DFT results

With DFT (PBEsol), we obtain for a H_i^0 center in GaAl5As6 in Pmm2 (24-atom supercell) a calculated widest gap near the Fermi level of 1.319 eV and a calculated gap between filled and empty levels of 0.000 eV.

With HSE06 hybrid DFT, we obtain for B substituting for Cu in SrCu2O2 in I41/amd (5% B) a calculated widest gap near the Fermi level of 2.356 eV and a calculated gap between filled and empty levels of 2.356 eV. In experiments on undoped SrCu2O2 (tetragonal, I41/amd), the band gap is 3.3 eV (direct).

Calculations on AgTe3I in Pmna with DD-RSH-CAM yield a calculated widest gap near the Fermi level of 1.917 eV and a calculated gap between filled and empty levels of 1.917 eV.

Calculations on an isolated sheet of Nb2WMo2S10 with HSE06 hybrid DFT yield a calculated widest gap near the Fermi level of 1.332 eV and a calculated gap between filled and empty levels of 0.000 eV.

With r²SCAN-L, we obtain for a K_Sr center (3-fold site) in Sr7H12Cl2 in P-6 (site fraction 1/14) a calculated widest gap near the Fermi level of 4.291 eV and a calculated gap between filled and empty levels of 0.000 eV.

With SOGGA, we obtain for CsClF2 in Pnnm a calculated widest gap near the Fermi level of 3.736 eV and a calculated gap between filled and empty levels of 3.736 eV.

With HSE06 hybrid DFT, we obtain for K3WO3F3 in R3 a calculated widest gap near the Fermi level of 6.196 eV and a calculated gap between filled and empty levels of 6.196 eV. Experiment gives K3WO3F3 (phase not stated) a band gap of 4.3 eV (single crystal, inter-band transition energy).

Calculations on a Vac_V^0 center in tavorite VPO4F (28-atom supercell) with DFT (PBEsol) yield a calculated widest gap near the Fermi level of 0.886 eV and a calculated gap between filled and empty levels of 0.053 eV.

Calculations on an As_S center (site 3 of 4) in MgZn4S4Te in R3m (site fraction 1/16) with HSE06 hybrid DFT (remark: doubtful: the run may have ended in a false, metastable or unconverged electronic or spin state) yield a calculated widest gap near the Fermi level of 1.772 eV, a net spin moment of the cell of 0.000 μB and a largest spin moment on one atom of 0.072 μB.

With HSE06+D3(BJ), we obtain for a Nb_Ti center in titanium dichloride in Fmm2 (site fraction 1/12) a calculated widest gap near the Fermi level of 1.175 eV and a calculated gap between filled and empty levels of 0.000 eV.

With HSEsol, we obtain for Zn substituting for Cd in MgCdSe2 in Pmc21 (1 in 8) a calculated widest gap near the Fermi level of 2.437 eV and a calculated gap between filled and empty levels of 2.437 eV.

With r2SCAN meta-GGA, we obtain for a Lu_Ti center in Sn2TiO4 in P4_2/mbc (site fraction 1/4) a calculated widest gap near the Fermi level of 1.128 eV and a calculated gap between filled and empty levels of 0.000 eV. Experimentally, undoped Sn2TiO4 (P42/mbc) has a band gap of 1.5 eV (powder, surface photovoltage spectroscopy).

Calculations on a neutral Ga vacancy in GaS in Pnnm (64-atom cell) with HSE06 hybrid DFT yield a calculated widest gap near the Fermi level of 2.261 eV and a calculated gap between filled and empty levels of 0.000 eV. When undoped GaS (hexagonal, P63/mmc) is measured, the band gap is 2.59 eV (indirect).

With HSEsol, we obtain for Sr6Sn2O in P2_1/c (remark: doubtful) a calculated widest gap near the Fermi level of 0.473 eV and a calculated gap between filled and empty levels of 0.473 eV.

Calculations on a V_Ag^0 center in TiAgF6 in P-1 (32-atom supercell) with HSE06 hybrid DFT yield a calculated widest gap near the Fermi level of 2.920 eV, a net spin moment of the cell of 1 μB and a largest spin moment on one atom of 0.368 μB.

With WC, we obtain for a P_N center in ZnAl2GeN4 in I-42m (site fraction 1/20) a calculated widest gap near the Fermi level of 2.189 eV and a calculated gap between filled and empty levels of 2.189 eV.

With DFT (PBEsol), we obtain for a V_S^0 center (site 3 of 5) in Mg2Pb5S5Se2 in Cm (42-atom supercell) (remark: doubtful: it relaxed to a cell whose proportions differ from the given one's by over 8%) a calculated widest gap near the Fermi level of 0.201 eV and a calculated gap between filled and empty levels of 0.201 eV.

With GW (G₀W₀@HSE06), we obtain for a Ge_Si center in TaIrSi in F-43m (site fraction 1/16) a calculated widest gap near the Fermi level of 1.382 eV and a calculated gap between filled and empty levels of 1.382 eV.

Calculations on a Sb_As center in In4P3As in Pmm2 (site fraction 1/4) with CAM-B3LYP yield a calculated widest gap near the Fermi level of 3.163 eV and a calculated gap between filled and empty levels of 3.163 eV.

With HSE06 hybrid DFT, we obtain for LaTaN2O in P21/m a calculated widest gap near the Fermi level of 3.380 eV and a calculated gap between filled and empty levels of 3.380 eV. In experiments on LaTaN2O (perovskite), the optical gap is 2.0 eV (powder, 298 K, diffuse reflectance onset).

With HSE06 hybrid DFT, we obtain for an Ag_Cd center (site 2 of 2) in CdZn3O4 in Pm (site fraction 1/4) (remark: doubtful) a calculated widest gap near the Fermi level of 0.693 eV. In the lab, CdZn3O4 (alloy, P63mc) shows a band gap of 2.46 eV (film, near-band-edge luminescence).

Calculations on LiSrBO3 in P21/c with mBJ yield a calculated widest gap near the Fermi level of 6.943 eV and a calculated gap between filled and empty levels of 6.943 eV. Experimentally, LiSrBO3 (P21/c) has an optical gap of 5.81 eV (powder, sol-gel phosphor host, Gd-doped samples studied, diffuse reflectance).

With HSE06+D3(BJ), we obtain for a V_S^0 center (site 1 of 3) in TiSn3S6Se2 in P-3m1 (36-atom supercell) (remark: doubtful: the cells may differ in a second way, such as a distortion that only some of them made, so their differences needn't come from the stated change) a calculated widest gap near the Fermi level of 1.157 eV and a calculated gap between filled and empty levels of 1.157 eV.

With r²SCAN+rVV10, we obtain for α-PbCl2-type manganese(II) fluoride (remark: not the ground state) a calculated widest gap near the Fermi level of 2.873 eV and a calculated gap between filled and empty levels of 2.873 eV. In the lab, MnF2 (rutile, P42/mnm) shows a band gap of 9.0 eV.